| Crystal | Symmetry | System | Method | Remark | Result | experiment |
|---|---|---|---|---|---|---|
| Hf2Ge | I4/mcm | +2.4% biaxial strain in the (001) plane, other dimensions held | DFT (PBEsol) | doubtful | phonon-induced electrical resistivity parallel to the basal plane at 300 K 46.47 μΩ cm; phonon-limited electrical resistivity ρ$_c$ at 300 K 17.57 μΩ cm; e-ph coupling constant 0.333; average distance an electron travels between collisions at 300 K 8.015 nm | unstrained Hf2Ge (I4/mcm): resistivity 40 μΩ cm (polycrystal, 293 K, four-probe) |
| alpha-Ta2C | P-3m1 | +3% uniaxial strain along [0001] | DFT (r2SCAN) | - | phonon-induced electrical resistivity parallel to the basal plane at 300 K 17.04 μΩ cm; phonon-limited electrical resistivity ρ$_c$ at 300 K 14.93 μΩ cm; e-ph coupling constant 0.210; average distance an electron travels between collisions at 300 K 15.84 nm | unstrained Ta2C (P-3m1): resistivity 49 μΩ cm (293 K) |
| TiP-type ZrAs | P6$_3$/mmc | -1% biaxial strain in the (0001) plane | DFT (PBEsol) | doubtful: the k-mesh, or the interpolation on it, may be too coarse | phonon-induced electrical resistivity parallel to the basal plane at 300 K 26.51 μΩ cm; phonon-limited electrical resistivity ρ$_c$ at 300 K 36.70 μΩ cm; e-ph coupling constant 0.225; average distance an electron travels between collisions at 300 K 10.39 nm | unstrained ZrAs (P63/mmc): resistivity 393 μΩ cm (powder, 300 K, four-lead) |
| L12 Ni$_3$Ge | - | +2.4% uniaxial strain along [111], other dimensions held | DFT (PBEsol) | doubtful | phonon-induced electrical resistivity parallel to the basal plane at 300 K 39.48 μΩ cm; phonon-limited electrical resistivity ρ$_c$ at 300 K 42.25 μΩ cm; e-ph coupling constant 0.107; average distance an electron travels between collisions at 300 K 11.82 nm | - |
| Ir | - | +3.6% uniaxial strain along [001], other dimensions held | DFT (r2SCAN) | - | phonon-induced electrical resistivity parallel to the basal plane at 300 K 6.129 μΩ cm; phonon-limited electrical resistivity ρ$_c$ at 300 K 5.866 μΩ cm; e-ph coupling constant 0.506; average distance an electron travels between collisions at 300 K 6.814 nm | unstrained Ir (Fm-3m): electron–phonon coupling constant 0.34 (by McMillan's formula, inverted McMillan formula from Tc and the Debye temperature); unstrained Ir (fcc, Fm-3m): resistivity 5.3 μΩ cm (273 K) |
| Ti$_2$CSn MAX phase | - | - | DFT (PBEsol) | - | phonon-induced electrical resistivity parallel to the basal plane at 300 K 10.94 μΩ cm; e-ph coupling constant 0.245; average distance an electron travels between collisions at 300 K 10.64 nm | - |
| AuGa2 | Fm-3m | +3% biaxial strain in the (001) plane | DFT (PBEsol) | - | phonon-induced electrical resistivity parallel to the basal plane at 300 K 9.356 μΩ cm; phonon-limited electrical resistivity ρ$_c$ at 300 K 11.25 μΩ cm; e-ph coupling constant 0.536; average distance an electron travels between collisions at 300 K 10.84 nm | unstrained AuGa2 (Fm-3m): resistivity 13 μΩ cm (295 K, quoted from Jan et al.); unstrained AuGa2 (fluorite, Fm-3m): electron–phonon coupling constant 0.442 (single crystal, by McMillan's formula, from measured Tc, assuming mu* = 0.1) |
| AlB2-type MgB2 | P6/mmm | at 20 GPa | DFT (PBEsol) | doubtful | phonon-induced electrical resistivity parallel to the basal plane at 300 K 3.945 μΩ cm; phonon-limited electrical resistivity ρ$_c$ at 300 K 3.568 μΩ cm; e-ph coupling constant 0.486 | MgB2 (P6/mmm) at ambient pressure: resistivity 14.4 μΩ cm (polycrystal, 300 K, fully dense, minor MgO, four-probe), resistivity 16 μΩ cm (single crystal, 270 K, approximate), electron–phonon coupling constant 0.89 (polycrystal, 87.7% dense, by McMillan's formula, McMillan formula with Tc = 39 K) |
| tetragonal TaTiAl$_2$ | P4/mmm | 1 + 1 superlattice | DFT (r2SCAN) | - | phonon-induced electrical resistivity parallel to the basal plane at 300 K 13.77 μΩ cm; phonon-limited electrical resistivity ρ$_c$ at 300 K 15.99 μΩ cm; e-ph coupling constant 0.350; average distance an electron travels between collisions at 300 K 8.116 nm | - |
| ZrNbCN | P3m1 | - | DFT (r2SCAN) | - | phonon-induced electrical resistivity parallel to the basal plane at 300 K 31.69 μΩ cm; phonon-limited electrical resistivity ρ$_c$ at 300 K 16.47 μΩ cm; e-ph coupling constant 0.281; average distance an electron travels between collisions at 300 K 12.84 nm | - |
| shandite-type Ni$_3$Sn$_2$S$_2$ | R$\bar{3}$m | - | DFT (PBEsol) | - | phonon-induced electrical resistivity parallel to the basal plane at 300 K 34.61 μΩ cm; phonon-limited electrical resistivity ρ$_c$ at 300 K 80.20 μΩ cm; e-ph coupling constant 0.399; average distance an electron travels between collisions at 300 K 5.840 nm | resistivity 40 μΩ cm (polycrystal, 98% dense, 300 K, Linseis LSR3-800) |
| hexagonal NbP | P$\bar{6}$m2 | - | DFT (r2SCAN) | doubtful | phonon-induced electrical resistivity parallel to the basal plane at 300 K 33.34 μΩ cm; phonon-limited electrical resistivity ρ$_c$ at 300 K 15.33 μΩ cm; e-ph coupling constant 0.096; average distance an electron travels between collisions at 300 K 19.70 nm | NbP (non-centrosymmetric tetragonal, I41md): resistivity 33 μΩ cm (single crystal, 300 K, electrical transport) |
| Os | P63/mmc | -1.6% biaxial strain in the (0001) plane | DFT (r2SCAN) | - | phonon-induced electrical resistivity parallel to the basal plane at 300 K 7.093 μΩ cm; phonon-limited electrical resistivity ρ$_c$ at 300 K 5.549 μΩ cm; e-ph coupling constant 0.420; average distance an electron travels between collisions at 300 K 9.140 nm | unstrained Os (P63/mmc): resistivity 9.09 μΩ cm (273 K), electron–phonon coupling constant 0.39 (by McMillan's formula, from Tc and Debye temperature, mu* = 0.13); unstrained Os (hcp, P63/mmc): resistivity 9.5 μΩ cm (273 K) |
| Nb₂WCN₂ | P3m1 | - | DFT (r2SCAN) | doubtful | phonon-induced electrical resistivity parallel to the basal plane at 300 K 33.56 μΩ cm; phonon-limited electrical resistivity ρ$_c$ at 300 K 65.84 μΩ cm; e-ph coupling constant 0.121; average distance an electron travels between collisions at 300 K 15.77 nm | - |
| D022 NbAl$_3$ | - | - | DFT (r2SCAN) | doubtful | phonon-induced electrical resistivity parallel to the basal plane at 300 K 22.47 μΩ cm; phonon-limited electrical resistivity ρ$_c$ at 300 K 20.52 μΩ cm; e-ph coupling constant 0.067; average distance an electron travels between collisions at 300 K 49.36 nm | - |
| cubic LaH$_2$ | - | -1.5% biaxial strain in the (001) plane, other dimensions held | DFT (PBEsol) | - | phonon-induced electrical resistivity parallel to the basal plane at 300 K 15.23 μΩ cm; phonon-limited electrical resistivity ρ$_c$ at 300 K 16.04 μΩ cm; e-ph coupling constant 0.197; average distance an electron travels between collisions at 300 K 10.81 nm | unstrained LaH2 (Fm-3m): resistivity 30 μΩ cm (295 K) |
| trigonal Ni$_2$Ga$_3$ | P$\bar{3}$m1 | +2% biaxial strain in the (0001) plane | DFT (PBEsol) | - | phonon-induced electrical resistivity parallel to the basal plane at 300 K 7.543 μΩ cm; phonon-limited electrical resistivity ρ$_c$ at 300 K 10.87 μΩ cm; e-ph coupling constant 0.197; average distance an electron travels between collisions at 300 K 16.90 nm | - |
| TaGa3 | I4/mmm | - | DFT (PBEsol) | - | phonon-induced electrical resistivity parallel to the basal plane at 300 K 26.83 μΩ cm; phonon-limited electrical resistivity ρ$_c$ at 300 K 29.29 μΩ cm; e-ph coupling constant 0.168; average distance an electron travels between collisions at 300 K 17.31 nm | - |
| rhombohedral Li$_5$Zn$_2$ | R$\bar{3}$m | on the lattice of Li5Sn2 | DFT (PBEsol) | - | phonon-induced electrical resistivity parallel to the basal plane at 300 K 29.73 μΩ cm; phonon-limited electrical resistivity ρ$_c$ at 300 K 22.88 μΩ cm; e-ph coupling constant 0.881; average distance an electron travels between collisions at 300 K 4.150 nm | - |
| rocksalt LaSb | - | -1% biaxial strain in the (001) plane | DFT (PBEsol) | doubtful | phonon-induced electrical resistivity parallel to the basal plane at 300 K 33.91 μΩ cm; phonon-limited electrical resistivity ρ$_c$ at 300 K 37.01 μΩ cm; e-ph coupling constant 0.082; average distance an electron travels between collisions at 300 K 27.70 nm | - |
| CsCl-type LuAu | - | +1.5% biaxial strain in the (001) plane | DFT (PBEsol) | - | phonon-induced electrical resistivity parallel to the basal plane at 300 K 19.26 μΩ cm; phonon-limited electrical resistivity ρ$_c$ at 300 K 19.81 μΩ cm; e-ph coupling constant 0.467; average distance an electron travels between collisions at 300 K 6.130 nm | - |
| hcp Zn | P63/mmc | -1.2% biaxial strain in the (0001) plane | DFT (r2SCAN) | - | phonon-induced electrical resistivity parallel to the basal plane at 300 K 5.056 μΩ cm; phonon-limited electrical resistivity ρ$_c$ at 300 K 5.535 μΩ cm; e-ph coupling constant 0.374; average distance an electron travels between collisions at 300 K 19.14 nm | unstrained Zn (P63/mmc): resistivity 6.1 μΩ cm (single crystal, along c), electron–phonon coupling constant 0.38 (by McMillan's formula, from Tc and Debye temperature, mu* = 0.1); unstrained Zn (hexagonal, P63/mmc): resistivity 5.9 μΩ cm (single crystal, in the basal plane, 298 K) |
| epsilon-Ti2N | P42/mnm | - | DFT (PBEsol) | - | phonon-induced electrical resistivity parallel to the basal plane at 300 K 32.26 μΩ cm; phonon-limited electrical resistivity ρ$_c$ at 300 K 12.38 μΩ cm; e-ph coupling constant 0.317; average distance an electron travels between collisions at 300 K 6.362 nm | - |
| hcp Li | P63/mmc | -3% uniaxial strain along [0001] | DFT (r2SCAN) | - | phonon-induced electrical resistivity parallel to the basal plane at 300 K 9.349 μΩ cm; phonon-limited electrical resistivity ρ$_c$ at 300 K 8.370 μΩ cm; e-ph coupling constant 0.350; average distance an electron travels between collisions at 300 K 11.81 nm | unstrained Li (Im-3m): resistivity 8.47 μΩ cm (273 K); unstrained Li (bcc, Im-3m): resistivity 8.5 μΩ cm (273 K, limit for highest purity, annealed); unstrained Li (phase not stated): electron–phonon coupling constant 0.45 (point-contact (transport-like) lambda, free-electron model, point-contact spectroscopy) |
| γ-MoC | P-6m2 | - | DFT (PBEsol) | - | phonon-induced electrical resistivity parallel to the basal plane at 300 K 7.244 μΩ cm; phonon-limited electrical resistivity ρ$_c$ at 300 K 8.644 μΩ cm; e-ph coupling constant 0.173; average distance an electron travels between collisions at 300 K 23.31 nm | MoC (hexagonal): resistivity 50 μΩ cm; MoC (phase not stated): electron–phonon coupling constant 0.67 |
| Cu | - | +0.75% biaxial strain in the (001) plane | DFT (PBEsol) | - | phonon-induced electrical resistivity parallel to the basal plane at 300 K 1.682 μΩ cm; phonon-limited electrical resistivity ρ$_c$ at 300 K 1.692 μΩ cm; e-ph coupling constant 0.119; average distance an electron travels between collisions at 300 K 40.06 nm | unstrained Cu (Fm-3m): electron–phonon coupling constant 0.13 (tunnelling); unstrained Cu (fcc, Fm-3m): resistivity 1.7 μΩ cm (293 K) |
| rocksalt TaC | - | +1.2% uniaxial strain along [001] | DFT (PBEsol) | - | phonon-induced electrical resistivity parallel to the basal plane at 300 K 14.88 μΩ cm; phonon-limited electrical resistivity ρ$_c$ at 300 K 18.24 μΩ cm; e-ph coupling constant 0.795; average distance an electron travels between collisions at 300 K 4.524 nm | unstrained TaC (Fm-3m): electron–phonon coupling constant 0.62; unstrained TaC (NaCl type, Fm-3m): resistivity 30 μΩ cm; unstrained TaC (fcc, Fm-3m): resistivity 30 μΩ cm (pyrolytic deposit) |
| bcc Rb | - | -0.8% biaxial strain in the (001) plane | DFT (r2SCAN) | doubtful: the k-mesh, or the interpolation on it, may be too coarse | phonon-induced electrical resistivity parallel to the basal plane at 300 K 4.981 μΩ cm; phonon-limited electrical resistivity ρ$_c$ at 300 K 4.975 μΩ cm; e-ph coupling constant 0.098; average distance an electron travels between collisions at 300 K 53.42 nm | unstrained Rb (Im-3m): resistivity 12.5 μΩ cm (DC); unstrained Rb (bcc, Im-3m): resistivity 12.5 μΩ cm (293 K) |
| hexagonal Be | P6$_3$/mmc | - | DFT (r2SCAN) | - | phonon-induced electrical resistivity parallel to the basal plane at 300 K 2.890 μΩ cm; phonon-limited electrical resistivity ρ$_c$ at 300 K 3.868 μΩ cm; e-ph coupling constant 0.171; average distance an electron travels between collisions at 300 K 66.58 nm | resistivity 3.13 μΩ cm (α, hcp, in the basal plane, 298 K), resistivity 3.57 μΩ cm (along c, 298 K), electron–phonon coupling constant 0.23 (by McMillan's formula, from Tc and Debye temperature, mu* = 0.1) |
| hexagonal SrIn$_2$ | P6$_3$/mmc | - | DFT (r2SCAN) | doubtful | phonon-induced electrical resistivity parallel to the basal plane at 300 K 31.59 μΩ cm; phonon-limited electrical resistivity ρ$_c$ at 300 K 79.26 μΩ cm; e-ph coupling constant 0.080; average distance an electron travels between collisions at 300 K 33.42 nm | - |
| β-SrSi$_2$ | I4$_1$/amd | - | DFT (PBEsol) | - | phonon-induced electrical resistivity parallel to the basal plane at 300 K 25.55 μΩ cm; phonon-limited electrical resistivity ρ$_c$ at 300 K 47.67 μΩ cm; e-ph coupling constant 0.371; average distance an electron travels between collisions at 300 K 8.566 nm | - |
| Hf$_2$InC MAX phase | P6$_3$/mmc | - | DFT (PBEsol) | - | phonon-induced electrical resistivity parallel to the basal plane at 300 K 8.746 μΩ cm; phonon-limited electrical resistivity ρ$_c$ at 300 K 40.88 μΩ cm; e-ph coupling constant 0.156; average distance an electron travels between collisions at 300 K 17.36 nm | resistivity 20 μΩ cm (polycrystal, 295 K), resistivity 55 μΩ cm (211 MAX phase, 300 K) |